Crystal & Space group & Case & Functional & Remark & Result & measured \\
\hline
Ag3SbBr2F6 & C2/m & - & DFT-r2SCAN & - & principal component of the electric field gradient at the antimony site 2.12 ×10²¹ V/m²; quadrupole asymmetry parameter for antimony 0.40; magnitude of e²qQ/h at the Sb site 27.8 MHz; highest nuclear quadrupole resonance frequency of antimony 8.10 MHz; principal component of the electric field gradient at the bromine site 15.5 ×10²¹ V/m²; quadrupole asymmetry parameter for bromine 0.68 & - \\
C3H3BrN2S3 & P21/m & - & mBEEF & doubtful: it includes the strain energy of another functional's geometry & enthalpy of formation 0.1 eV/atom & - \\
HfNb4WC4 & P-1 & neutral C vacancy (next to 1 Hf, 3 Nb and 2 W), 30-atom cell & HISS & - & density of states within about 0.4 eV of the Fermi energy 0.269 states/eV per atom & - \\
SrNi2SnSb & P4/nmm, No. 129 & - & DFT-r2SCAN & - & Ni 3d orbital occupancy per atom 9.0; occupied Ni 3d band center relative to the Fermi level -1.69 eV; Sn 5s orbital occupancy per atom 1.5; occupied Sn 5s band center relative to the Fermi level -7.64 eV; Sn 5p orbital occupancy per atom 3.1; occupied Sn 5p band center relative to the Fermi level -3.04 eV & - \\
La6Pb2C & Fm-3m, No. 225 & - & DFT-r2SCAN & - & closest La–C contact distance 2.53 Å; closest La–Pb contact distance 3.65 Å & - \\
AgPuO4 & Cmmm, No. 65 & - & DFT-r2SCAN & - & theoretical density 8.17 g/cm³ & - \\
InVF4 & C2/c & (31-1) surface, ending in F over F and F & r2SCAN+U & - & local magnetic moment of the topmost V atoms 1.47 Bohr magnetons & - \\
Cs3In(SO4)3 & R3c, No. 161 & - & DFT-r2SCAN & - & Bader volume averaged over Cs sites 36.6 Å³; Bader volume averaged over In sites 11.4 Å³; Bader volume averaged over S sites 3.5 Å³; Bader volume averaged over O sites 16.8 Å³ & - \\
Ca2RuH4 & Cmcm, No. 63 & - & DFT-r2SCAN & - & K_0 49 GPa & - \\
ilmenite-type sodium metaniobate & R-3, No. 148 & - & SevenNet-0+D3(BJ) (machine-learned potential) & - & atomic volume 13 Å³ per atom & volume 12.83 Å³/atom (diffraction) \\
LiPd(IO3)4 & P-1, No. 2 & - & r2SCAN+rVV10 & - & hull distance 2 meV per atom; energy of cohesion 3.10 eV/atom; theoretical density 5.36 g/cm³; formation enthalpy with spin-orbit coupling -0.529 eV/atom & - \\
Na2Mg(SO3)2·2H2O & P-1, No. 2 & holes in the valence band & HSE06 with spin–orbit coupling & The holes are so heavy that they may hop rather than move in bands, which the calculation assumes & thermoelectric power at 600 K and a carrier density of 1e+18 cm⁻³ 819 μV K⁻¹; thermoelectric power at 600 K and a carrier density of 1e+19 cm⁻³ 620 μV K⁻¹; thermoelectric power at 600 K and a carrier density of 1e+20 cm⁻³ 422 μV K⁻¹; thermoelectric power at 600 K and a carrier density of 1e+21 cm⁻³ 219 μV K⁻¹ & - \\
Sc3InS6 & R3, No. 146 & S_In, in the growth that favours it most & r2SCAN with HSE06 band edges & - & formation energy at the VBM for charge state +1 1.20 eV; formation energy at the VBM for charge state 0 2.14 eV; formation energy at the VBM for charge state -1 3.11 eV & - \\
Ge0.75Si0.25/Ge0.4375Si0.5625, strained to Si0.75Ge0.25 (001) & - & - & HSE06 with spin–orbit coupling & - & conduction band offset (Ge0.4375Si0.5625 relative to Ge0.75Si0.25) -0.124 eV; valence band offset (Ge0.75Si0.25 relative to Ge0.4375Si0.5625) 0.332 eV; theoretical E_g(Ge0.75Si0.25) 0.728 eV; theoretical E_g(Ge0.4375Si0.5625) 0.936 eV & - \\
W3In & P4/mmm, No. 123 & - & DFT-HSE06 & - & K_0 203 GPa & - \\
SrAl2Te4 & P4/nbm, No. 125 & - & PET-OMat-S (machine-learned potential) & - & enthalpy of formation -0.9 eV/atom & - \\
RhSe4 & P21/c, No. 14 & - & r2SCAN+rVV10 & - & average imaginary part of the interband relative permittivity (800–2500 nm) 11 & - \\
SrO2 (strontium dioxide) & C2/c, No. 15 & +1.5% shear strain between [010] and [001] & DFT-r2SCAN & - & strain energy 0.345 meV per atom; shear component of the stress tensor 0.477 GPa & - \\
Lu2O3 (lutetium(III) oxide) & R-3c, No. 167 & - & DFT-r2SCAN & - & principal component of the electric field gradient at the lutetium site 11.1 ×10²¹ V/m²; quadrupole asymmetry parameter for lutetium 0.00; magnitude of e²qQ/h at the Lu site 935 MHz; highest nuclear quadrupole resonance frequency of lutetium 200 MHz; principal component of the electric field gradient at the oxygen site -0.81 ×10²¹ V/m²; quadrupole asymmetry parameter for oxygen 0.03 & - \\
Ni8Ge2P & Immm, No. 71 & - & DFT-r2SCAN & - & electronic density of states at the Fermi level N(E_F) 0.53 per eV per atom & - \\
C15H12CoN6O3 & P-1, No. 2 & - & r2SCAN+rVV10 & - & absolute difference between majority- and minority-spin VBM energies 0.05 eV; opposite-spin CBM relative to the overall CBM 1.61 eV & - \\
Rb3EuSb2O6 & P-3m1, No. 164 & - & DFT-r2SCAN & - & closest Sb–O contact distance 1.93 Å; closest Eu–O contact distance 2.33 Å; closest Rb–O contact distance 3.01 Å & - \\
Ba2NdSbO6 & R-3, No. 148 & - & DFT-r2SCAN & - & clamped-ion dielectric permittivity ε(∞) 4.02; ionic contribution to the dielectric constant 18.2; optical refractive index 2.00; birefringence δ 0.016; optical reflectivity at photon energies below E_g 0.112; electronic dipole polarizability 18.9 Å³ per formula unit & - \\
Bi2MoO6 & I-42m, No. 121 & - & DFT-r2SCAN & - & hull distance 116 meV per atom; energy of cohesion 4.66 eV/atom; theoretical density 7.20 g/cm³; formation enthalpy with spin-orbit coupling -1.514 eV/atom & Bi2MoO6 (γ, Pca21): density 8.26 g/cm³ (observed density) \\
Mo6BiSe8 & R-3 & P substituting for Se (4-fold site), 1 in 16 & DFT-r2SCAN & doubtful: the cells may differ in a second way, such as a distortion that only some of them made, so their differences needn't come from the stated change & ΔE_sub 0.7 eV & - \\
NaPtNpO6 & P-31c & - & DFT-r2SCAN & - & theoretical direct gap E_g^dir 0.47 eV; bandgap calculated with spin–orbit coupling (SOC) 0.37 eV & - \\
Mg3Cu2Zn2P4 & P-3m1, No. 164 & holes in the valence band & r2SCAN with spin–orbit coupling & The undoped crystal's own electrons and holes change the coefficient by 10 μV/K or more up to 10²⁰ per cm³ at 300 K, up to 10²⁰ at 600 K and up to 10²⁰ at 900 K, and the second set's often at heavier doping and lower temperature too. Those values, of which some even have their sign reversed, hang on the overlap, and on giving electrons and holes the same relaxation time. r2SCAN can close a real gap. HSE06 gives these bands a gap of 0.13 eV & thermoelectric power at 900 K and a carrier density of 1e+18 cm⁻³ -14 μV K⁻¹; thermoelectric power at 900 K and a carrier density of 1e+19 cm⁻³ -12 μV K⁻¹; thermoelectric power at 900 K and a carrier density of 1e+20 cm⁻³ 16 μV K⁻¹; thermoelectric power at 900 K and a carrier density of 1e+21 cm⁻³ 56 μV K⁻¹ & - \\
CaScCu2Pb2 & P-3m1 & - & DFT-r2SCAN & doubtful & lowest optical phonon frequency at Γ (imaginary shown as negative) 59.99 cm^-1 & - \\
stillwellite-type lead borophosphate & - & free carriers (electrons) & HSE06 with spin–orbit coupling & - & thermoelectric power at 900 K and a carrier density of 1e+18 cm⁻³ -753 μV K⁻¹; thermoelectric power at 900 K and a carrier density of 1e+19 cm⁻³ -555 μV K⁻¹; thermoelectric power at 900 K and a carrier density of 1e+20 cm⁻³ -357 μV K⁻¹; thermoelectric power at 900 K and a carrier density of 1e+21 cm⁻³ -164 μV K⁻¹ & - \\
Ga2AlPAs2 & I-4m2, No. 119 & at 1 GPa & DFT-r2SCAN & without LO-TO splitting & highest phonon wavenumber at q = 0 (without LO–TO splitting) 401 cm^-1 & - \\
Y2InP & R-3m, No. 166 & - & r2SCAN+rVV10 & - & unscreened Drude plasma energy 3.95 eV; minimum unscreened plasma energy over polarizations 3.20 eV; lowest plasmon excitation energy 14.04 eV; absorptance averaged over the solar spectrum in the opaque limit 54 %; visible light transmission (VLT) through a 10 nm film 34 %; width of the hyperbolic frequency range 0.00 eV & - \\
Cu2Cr3HfSe8 & R-3m, No. 166 & - & DFT-r2SCAN & - & Bader volume averaged over Cu sites 15.0 Å³; Bader volume averaged over Cr sites 10.8 Å³; Bader volume averaged over Hf sites 13.0 Å³; Bader volume averaged over Se sites 27.1 Å³ & - \\